Computed values

- Mg3Hf2Ta2S8 [Cm, #8]: r²SCAN average volume per atom 17.5 Å³ per atom
- KNaCaSn [F-43m]: r²SCAN average volume per atom 30.6 Å³ per atom
- MgTa2C [P6_3/mmc, #194]: r²SCAN average volume per atom 15.6 Å³ per atom
- wurtzite ZnS, (0001)-plane biaxial strain: +2%: Stillinger-Weber (force field) average volume per atom 20.1 Å³ per atom [expt.: unstrained ZnS (P63mc): volume 19.81 Å³/atom (diffraction)]
- IrI3 [C2/m]: r2SCAN+rVV10 average volume per atom 32.8 Å³ per atom
- monoclinic Sr2MnMoO6: r²SCAN average volume per atom 12.7 Å³ per atom [expt.: volume 12.81 Å³/atom (diffraction)]
- CrB-type CaSi [Cmcm], at 8 GPa: PBEsol average volume per atom 20.6 Å³ per atom [expt.: CaSi (Cmcm) at ambient pressure: volume 24.22 Å³/atom (diffraction)]
- CaC2-type BaO2: PET-OMAD-S (machine-learned potential) average volume per atom 16.2 Å³ per atom [expt.: volume 16.33 Å³/atom (diffraction)]